DFT results

With r²SCAN, we obtain for KPrF₄(001) surface [No. 62] (top layer K, then F) an E_SS − E_V (filled surface states) of 0.22 eV and a mean of the two principal surface stresses (tension positive) of 0.1 N/m.
With SCAN+rVV10, we obtain for TiRu4Pt [F-43m] a volume per atom of 15 Å³ per atom.
With r2SCAN+rVV10 with HSE06 band edges, we obtain for the Y₂SiO₅(101̄) [C2/c]/Te(101̄0) [P3₁21] heterojunction a barrier height for holes going from the film to the substrate of -3.09 eV and a barrier height for electrons going from the substrate to the film of 3.06 eV.
Calculations on GeIn₂S₄ [No. 119] (keeping the GeBi₂S₄ lattice) with PBEsol yield a density of states within about 0.2 eV of the Fermi energy of 0.247 states/eV per atom.
With r2SCAN+rVV10, we obtain for BaIn₂Te₂S₂ [No. 66] a net spin moment of 0.0 μB per atom.
Calculations on Mn₃BrCl₇ [No. 156] with r2SCAN+U+rVV10 yield an EFG V_zz (Mn) of -1.12 ×10²¹ V/m², an EFG asymmetry (Mn) of 0.20, a modulus of the manganese nuclear quadrupole coupling e²Qq/h of 8.93 MHz, a max. NQR freq. (Mn) of 2.66 MHz, an EFG V_zz (Br) of -2.86 ×10²¹ V/m² and an EFG asymmetry (Br) of 0.00.
With HSE06, we obtain for N_O-Na_Mg in magnesium oxide (MgO) [No. 225] (remark: N_O–Na_Mg(+4) may not be converged) a trap level E_t − E_v (+4/+3) of 0.21 eV and a trap depth E_c − E_t (+4/+3) of 6.34 eV.
Calculations on MnRh₄Zn₂Ge [No. 123] with r²SCAN yield a Rh–Ge nearest-neighbor distance of 2.57 Å, a Rh–Zn nearest-neighbor distance of 2.57 Å and a Mn–Rh nearest-neighbor distance of 2.63 Å.
With PET-OMat-S (machine-learned potential), we obtain for ordered GaP₀.₈As₀.₂ [No. 160] a formation enthalpy of -0.4 eV per atom.
With HSE06, we obtain for LaMg₂TaN₄ [No. 31] an ε_∞ of 5.16, an index of refraction (n) of 2.27, a double refraction of 0.122, a R (below E_g) of 0.151 and a clamped-ion polarisability of 16.7 Å³ per formula unit.
Calculations on ZnCr2ZrSe6 [Cm] with r2SCAN+rVV10 yield a formation enthalpy of -1.0 eV per atom.
Calculations on V₁₆SiC₄ [No. 12] with r²SCAN yield a R at λ = 450 nm of 56 %, a R at λ = 550 nm of 56 %, a R at λ = 633 nm of 58 % and a R at λ = 650 nm of 58 %.
Calculations on V₆Fe₅Co [No. 71] with r²SCAN yield a volume per atom of 12 Å³ per atom.
With HSE06, we obtain for thallium fluoroberyllate (Tl₂BeF₄) [No. 62] an ε_∞ of 2.95, an index of refraction (n) of 1.72, a double refraction of 0.007, a R (below E_g) of 0.070 and a clamped-ion polarisability of 10.8 Å³ per formula unit.
With HSE06, we obtain for Ta₂Ru₄ZnSi [No. 123] a calculated E_g^dir of 0.16 eV.
With r²SCAN, we obtain for YZrGa₃ [No. 63] a L* value of 73, a CIE a* of 1, a CIELAB b* (+ yellow, − blue) of 4 and a C* (CIELAB color) of 4.
With SevenNet-l3i5 (machine-learned potential), we obtain for IrRhZnAl [No. 216] (-2.4% isotropic strain within the (110) plane) a wavenumber of the lowest-lying optical phonon at the Brillouin zone centre (negative if imaginary) of 150.7 cm⁻¹.
Calculations on RbLiTe [No. 129] with strained cells' levels (r2SCAN, without spin-orbit coupling) yield a deformation potential constant for holes of 1.4 eV.
With r²SCAN, we obtain for BaRhGa₂ [No. 63] an imaginary part of the dielectric constant due to interband transitions at 0.5 eV of 48, an imaginary part of the dielectric constant due to interband transitions at 0.75 eV of 50, an imaginary part of the dielectric constant due to interband transitions at 1 eV of 38, an imaginary part of the dielectric constant due to interband transitions at 1.25 eV of 26, an imaginary part of the dielectric constant due to interband transitions at 1.5 eV of 18 and an imaginary part of the dielectric constant due to interband transitions at 2 eV of 9.5.
With r²SCAN, we obtain for NbPt₂Be [No. 123] a L* value of 82, a CIE a* of -4, a CIELAB b* (+ yellow, − blue) of 9 and a C* (CIELAB color) of 10.
With HSE06, we obtain for BaNd₂CuO₅ [No. 127] (remark: 4f levels left out) a calculated electronic band gap of 3.6 eV.
Calculations on Rb₂NbBr₅Cl [No. 107] with r2SCAN+rVV10 yield a net spin moment of 0.0 μB per atom.
With r²SCAN, we obtain for SrYGaTe₄ [No. 62] a calculated E_g^dir of 1.21 eV.
With r2SCAN+rVV10, we obtain for In₂Te₂S [No. 44] (T/K = 600) a median group velocity of heat-carrying phonons along the direction of lowest thermal conductivity of 0.99 km/s and a κ-weighted median phonon lifetime for transport along the least conductive direction of 11 ps.
Calculations on C₁₅H₉BF₂O₃ [No. 2] with r2SCAN+rVV10 yield a band-gap shift per unit pressure of -126 meV/GPa, a calculated ∂E_g/∂(ln V) of 1.54 eV, a calculated hydrostatic deformation potential of the lowest direct gap (dE/d ln V) of 1.38 eV and an incompressibility K of 12.2 GPa.
Calculations on Au on C's site in C [Fd-3m] with DD-RSH-CAM yield a Franck–Condon shift for electron capture at charge +1 of 0.11 eV, a ⟨ħω⟩ (e⁻ capture, initial q = +1) of 111 meV and a free-to-bound emission linewidth at 300 K (electron capture in charge state +1) of 0.26 eV.
Calculations on ZnGa₄ [No. 69] with r²SCAN yield a 3d-projected local density of states at the Fermi level per eV per zinc atom of 0.009, a 4s-projected local density of states at the Fermi level per eV per gallium atom of 0.11 and a 4p-projected local density of states at the Fermi level per eV per gallium atom of 0.27.
Calculations on Ca₄DyO(BO₃)₃ [No. 8] with r2SCAN shifted to the HSE06 gap yield a refractive index (589 nm, 19° from c) of 1.71, a RI at 589 nm (along b) of 1.73 and a refractive index at 589 nm in a direction 30° from the a axis of 1.74.
With PBEsol+DMFT, we obtain for MoMnAs [No. 129] (under uniaxial strain of +1.5% in the [100] direction) a largest screened d-shell local moment in the paramagnetic phase of 3.014 Bohr magnetons and a maximum equal-time d-shell moment of 3.299 Bohr magnetons.
With HSE06, we obtain for holes in DyCuSn [No. 186] a Seebeck coefficient S at T = 600 K and doping concentration 1e+18 cm⁻³ of -19 μV K⁻¹, a Seebeck coefficient S at T = 600 K and doping concentration 1e+19 cm⁻³ of -19 μV K⁻¹, a Seebeck coefficient S at T = 600 K and doping concentration 1e+20 cm⁻³ of -18 μV K⁻¹ and a Seebeck coefficient S at T = 600 K and doping concentration 1e+21 cm⁻³ of 5 μV K⁻¹.
In the lab, HfB2O5 (P21/c) shows a bulk modulus of 223 GPa (single crystal, synchrotron single-crystal X-ray diffraction in a diamond anvil cell). Calculations on β-HfB₂O₅ with vdW-DF3-opt2 yield an incompressibility of 232 GPa.
With HSE06 + SOC, we obtain for holes in ZnPd₂PtO₆ [No. 65] a Seebeck coefficient S at T = 300 K and doping concentration 1e+18 cm⁻³ of 146 μV K⁻¹, a Seebeck coefficient S at T = 300 K and doping concentration 1e+19 cm⁻³ of 296 μV K⁻¹, a Seebeck coefficient S at T = 300 K and doping concentration 1e+20 cm⁻³ of 164 μV K⁻¹ and a Seebeck coefficient S at T = 300 K and doping concentration 1e+21 cm⁻³ of 61 μV K⁻¹.